Calculations on BaPt2ZnSn (space group I-4m2) with DFT (r2SCAN) yield a bare Drude plasma energy of 5.12 eV, a lowest unscreened intraband plasma energy over electric-field directions of 4.00 eV, a position of the lowest plasmon resonance of 11.77 eV, a localised surface plasmon Q factor (−ε1/ε2) for 633 nm light of 0.49, a solar absorptance at zero transmittance of 38 % and a visible light transmittance of a 10 nm film of 37 %.

Calculations on MoMn3N (space group Pm-3m) with r2SCAN with spin–orbit coupling yield an orbital moment per N atom (M ∥ c) of -0.003 Bohr magnetons, a Mo orbital moment for magnetization along the a axis of 0.005 Bohr magnetons and a N orbital moment for magnetization along the a axis of -0.001 Bohr magnetons.

Calculations on ZnCoTi(PO4)3 (space group R3c) with r2SCAN+U shifted to the HSE06 gap yield a refractive index extrapolated to infinite wavelength of 1.86, a high-frequency dielectric constant ε∞ of 3.46, a n at 589 nm of 1.94, a static electronic birefringence of 0.006, an optical birefringence at 589 nm of 0.004 and an Abbe number (νd) of 11.

Calculations on Sc2IrPt3Si4 (space group P-4m2) with DFT (r2SCAN) yield a Sc 3d PDOS at EF (states/eV/Sc atom) of 0.81, an Ir 5d PDOS at EF (states/eV/Ir atom) of 0.26, a Pt 5d PDOS at EF (states/eV/Pt atom) of 0.15 and a Si 3p PDOS at EF (states/eV/Si atom) of 0.24.

With PBE0, we obtain for Al on Si's site next to N on O's site in ZrSiO4 (space group I41/amd) a (−/2−) double acceptor level above the valence band of 3.51 eV.

With hybrid DFT (HSE06), we obtain for Ra3IrO6 (space group C2/m) a calculated Eg (direct) of 2.04 eV.

Calculations on BiHgF5 (space group C2/c) with DFT (r2SCAN) yield a mh at 14° to the (001) plane normal of 1.4 m_e, a hole band mass in a direction inclined at 14° to [100] of 2.6 m_e and a b-axis hole effective mass of 14 m_e.

Calculations on TaVMoIr (space group F-43m) with DFT (r2SCAN) yield an unsigned on-site spin magnetic moment (V, w/ SOC) of 0.76 Bohr magnetons, an unsigned on-site spin magnetic moment (Mo, w/ SOC) of 0.20 Bohr magnetons and a net spin moment μS from a spin-orbit calculation of 0.63 μB per formula unit.

With r2SCAN+rVV10, we obtain for Y2NiTe (space group R3m) a bare Drude plasma energy of 2.30 eV, a lowest unscreened intraband plasma energy over electric-field directions of 2.19 eV, a position of the lowest plasmon resonance of 14.23 eV, a solar absorptance at zero transmittance of 54 %, a visible light transmittance of a 10 nm film of 42 % and an energy width ΔE of the hyperbolic window of 0.00 eV.

Calculations on TeO2 (space group Fdd2) with DFT (r2SCAN) yield a frequency of the strongest Raman-active phonon of 452 1/cm, an area percentage of the strongest Raman peak of 31, a scattering efficiency of the most intense Raman band of 330 ×10⁻⁹ per cm per sr, a total Raman scattering efficiency S of 1100 ×10⁻⁹ per cm per sr and a Tr(ε∞)/3 of 4.40. Experiment gives TeO2 (alpha, tetragonal paratellurite, P41212) an electronic permittivity of 5.38 (single crystal, along c, 300 K, FT-IR reflectance).

With r2SCAN+rVV10 with HSE06 band edges, we obtain for the point defect V(Se) in tetraindium triselenide (In4Se3) (space group Pnnm) (Wyckoff site 4g, x = 0.34, y = 0.42, z = 0) (remark: further charges may be stable) a (2+/0) transition level above the valence band of 0.00 eV and a (2+/0) transition level below the conduction band of 0.60 eV.

Calculations on Fm-3m Cu(100) on P4/nmm CaHBr(001) with r2SCAN+rVV10 (remark: this method failed a lab check: work of separation) yield an interface separation energy of 0.369 J/m2.